Task: estimate the r2SCAN result for MgGeTeO6 (P312).
Answer: mean atomic volume 10.8 A^3/atom

Q: What does r2SCAN+rVV10 give for orthorhombic hafnium trisulphide (Cmcm)?
A: The mean atomic volume is 20.9 A^3/atom.

Q: What does r2SCAN+rVV10 give for tetragonal CsNi₂₅Sn₅Te₁₀ (P4/mmm)?
A: The mean atomic volume is 17.4 A^3/atom.

Q: What does r2SCAN give for orthorhombic Al₅Ge₃ (Pmma)?
A: The mean atomic volume is 18.7 A^3/atom.

Q: What does optB88-vdW give for tetragonal Mg₂YAg₃ (P4/mmm)?
A: The mean atomic volume is 20.0 A^3/atom.

Task: estimate the r2SCAN+U result for monoclinic RbPb₂CeBr₈ (P2/m).
Answer: mean atomic volume 39.2 A^3/atom

Task: estimate the Stillinger-Weber (force field) result for orthorhombic CdHg₂Se₂Te (Cmc2₁).
Answer: mean atomic volume 29.9 A^3/atom

Q: What does r2SCAN give for triclinic Sc₄Hf₃O₁₂ (P1̄)?
A: The mean atomic volume is 11.6 A^3/atom.

Task: estimate the r2SCAN result for Cs2NaSnOF5 (I4mm).
Answer: mean atomic volume 18.0 A^3/atom

Task: estimate the r2SCAN+rVV10 result for CsNa2BS3 (Pmmn).
Answer: mean atomic volume 24.5 A^3/atom

Task: estimate the r2SCAN+rVV10 result for MoCd11As24 (P2).
Answer: mean atomic volume 24.8 A^3/atom

Task: estimate the MACE-MPA-0 (machine-learned potential) result for orthorhombic LuCoH₃ (Cmcm).
Answer: mean atomic volume 8.5 A^3/atom

Task: estimate the PBEsol+D3(BJ) result for hexagonal Ca₃BPO₃ (P6₃/mmc).
Answer: mean atomic volume 15.6 A^3/atom

Q: What does HSE06 give for orthorhombic tricopper germanide (uniaxially strained by -1.5% along [001])?
A: The mean atomic volume is 12.7 A^3/atom.

Q: What does r2SCAN give for Rh2Ga3 (I4/mmm)?
A: The mean atomic volume is 14.0 A^3/atom.

Experiment gives SbO2 (Pna21) a volume of 12.83 Å³/atom (diffraction).
Q: What does PBEsol give for α-antimony(III,V) oxide?
A: The mean atomic volume is 13.0 A^3/atom.

Q: What does r2SCAN give for rhombohedral La₁₂Ge₆C (R3̄)?
A: The mean atomic volume is 30.9 A^3/atom.

Task: estimate the r2SCAN result for tetragonal MgNi₂Ge₂ (I4/mmm).
Answer: mean atomic volume 15.1 A^3/atom

Q: What does r2SCAN give for hexagonal YZnSn (P6₃/mmc) ((0001) in-plane biaxial strain of +0.5%)?
A: The mean atomic volume is 22.6 A^3/atom.

Q: What does r2SCAN+rVV10 give for Sn3Sb2 (R-3m)?
A: The mean atomic volume is 29.0 A^3/atom.

Task: estimate the r2SCAN+rVV10 result for Ho5Al2Bi2 (Cmce).
Answer: mean atomic volume 27.2 A^3/atom

Q: What does r2SCAN give for Sr2La2O5 (Cmce)?
A: The mean atomic volume is 15.9 A^3/atom.

Task: estimate the r2SCAN result for tetragonal Ti₂Fe₂Ir₂ZnAl (P4̄m2).
Answer: mean atomic volume 13.4 A^3/atom

Q: What does r2SCAN+rVV10 give for Li3GeTeSe2 (P21/c)?
A: The mean atomic volume is 23.2 A^3/atom.

Q: What does r2SCAN give for rhombohedral CuFe₂Rh₃S₈ (R3m)?
A: The mean atomic volume is 17.0 A^3/atom.

Task: estimate the SevenNet-0 (machine-learned potential) result for hexagonal CsSrCO₃F (P6̄m2).
Answer: mean atomic volume 18.2 A^3/atom

Q: What does PBEsol give for tetragonal CsRbInGaO₄ (I4̄)?
A: The mean atomic volume is 18.4 A^3/atom.

Task: estimate the HSE06 result for monoclinic CdZnHg₂Se₃Te (Cm).
Answer: mean atomic volume 29.2 A^3/atom

Task: estimate the r2SCAN+rVV10 result for tetragonal SnPbTe₂ (P4/mmm).
Answer: mean atomic volume 33.0 A^3/atom

Task: estimate the r2SCAN result for tetragonal K₂Na₂PoSe (P4/nmm).
Answer: mean atomic volume 32.9 A^3/atom

Task: estimate the r2SCAN result for chalcopyrite LISe.
Answer: mean atomic volume 26.3 A^3/atom

Q: What does r2SCAN give for Tl3Cd2F7 (I4/mmm)?
A: The mean atomic volume is 18.1 A^3/atom.